Q: What does r2SCAN give for WRh2Pt in I4/mmm?
A: The dip position in the reflection spectrum is 700 nm and the reflectance R(λ_dip) is 58 %.

Q: What does r2SCAN+rVV10 give for MgBeSn2Sb4 in I-4?
A: The lattice contribution to the thermal conductivity at 300 K, maximized over direction (Boltzmann equation, r2SCAN functional) is 11.30 W/(m·K).

Task: estimate the r2SCAN result for Nb3Pd2Ru3 in No. 47.
Answer: Nb 4d electron count per atom (filled states) 4.1, occupied Nb 4d band center relative to the Fermi level -2.73 eV, Ru 4d electron count per atom (filled states) 7.3, occupied Ru 4d band center relative to the Fermi level -2.69 eV, Pd 4d electron count per atom (filled states) 9.1 and occupied Pd 4d band center relative to the Fermi level -4.02 eV

As measured, C22H19NOSe (P1) has a = 6.916, b = 7.839, c = 9.235 Å (single crystal, 100 K, single-crystal X-ray diffraction, on the paper's own axes).
Task: estimate the r2SCAN+D3(BJ) result for C22H19NOSe in No. 1.
Answer: unit-cell edge length a 6.869 Å, length of lattice vector b 7.769 Å, c 9.129 Å, mass density 1.483 g/cc, average nearest-neighbor distance 1.139 Å and minimum distance from O to its nearest neighbors 1.225 Å